First-principles data

AuPd [P-6m2]
functional: PET-OMAD-S (machine-learned potential)
bulk modulus: 188 GPa

SmMoO₄Cl [C2/m]
functional: r2SCAN
bulk modulus: 75 GPa

CH₃Cl₃Te [P2₁/c]
functional: r²SCAN+rVV10
bulk modulus: 12 GPa

Mg₂ZnN₂ [C2/m]
functional: r2SCAN
bulk modulus: 101 GPa

BaAlP₂O₈ [P3̄m1]
functional: PBEsol
bulk modulus: 82 GPa

Y₃Ni₂Ge₄ [C2/m]
functional: r2SCAN
bulk modulus: 103 GPa

uvarovite (Ca₃Cr₂Si₃O₁₂)
functional: r²SCAN+U
bulk modulus: 161 GPa
experimental value: bulk modulus = 162 GPa (uvarovite, garnet, single crystal, 298 K, adiabatic)

BaSrCa₂Zn [P4/mmm]
functional: r2SCAN
bulk modulus: 17 GPa

Mn3Ti3Sb2O16 [P1]
functional: r²SCAN+U
bulk modulus: 131 GPa

gray antimony (Sb)
functional: LAK
remark: it relaxed far from the starting structure
bulk modulus: 17 GPa
experimental value: bulk modulus = 38.7 GPa (trigonal, single crystal, 298 K, Reuss value from single-crystal elastic constants)

calcium boride [Pm3̄m]
functional: r2SCAN
bulk modulus: 155 GPa
experimental value: bulk modulus = 170 GPa (powder, synchrotron XRD in a diamond anvil cell at room temperature)

La₂RhAl₄Ge₂ [I4/mmm]
functional: r2SCAN
bulk modulus: 86 GPa

RuZnCd₅ [Immm]
functional: PBEsol
bulk modulus: 94 GPa

Sr₆CaY₂O₉ [P3̄1m]
functional: r²SCAN+rVV10
bulk modulus: 113 GPa

Pb5Se4Te [Immm]
functional: PBEsol
bulk modulus: 51 GPa

LiCdBN₂ [I4̄m2]
functional: PBEsol
bulk modulus: 82 GPa

K₂PtS₂ [Cmc2₁]
functional: PET-OMat-S (machine-learned potential)
bulk modulus: 34 GPa

LiIn₃Mn₄Sn₄ [I4mm]
functional: PBEsol
bulk modulus: 48 GPa

Ba2PdHfO6 [Fm-3m]
functional: r2SCAN
bulk modulus: 168 GPa

LiGdSeS [R3m]
functional: r2SCAN
bulk modulus: 45 GPa

SrNiSeO6 [P312], on the lattice of SrNiTeO6
functional: PBEsol
bulk modulus: 80 GPa

SrSnS2 [P4/mmm]
functional: r²SCAN+rVV10
bulk modulus: 58 GPa

Sr₂ZnSi [Amm2]
functional: r2SCAN
bulk modulus: 35 GPa

Ta₄Rh₃ [P6/mmm]
functional: PBEsol
bulk modulus: 257 GPa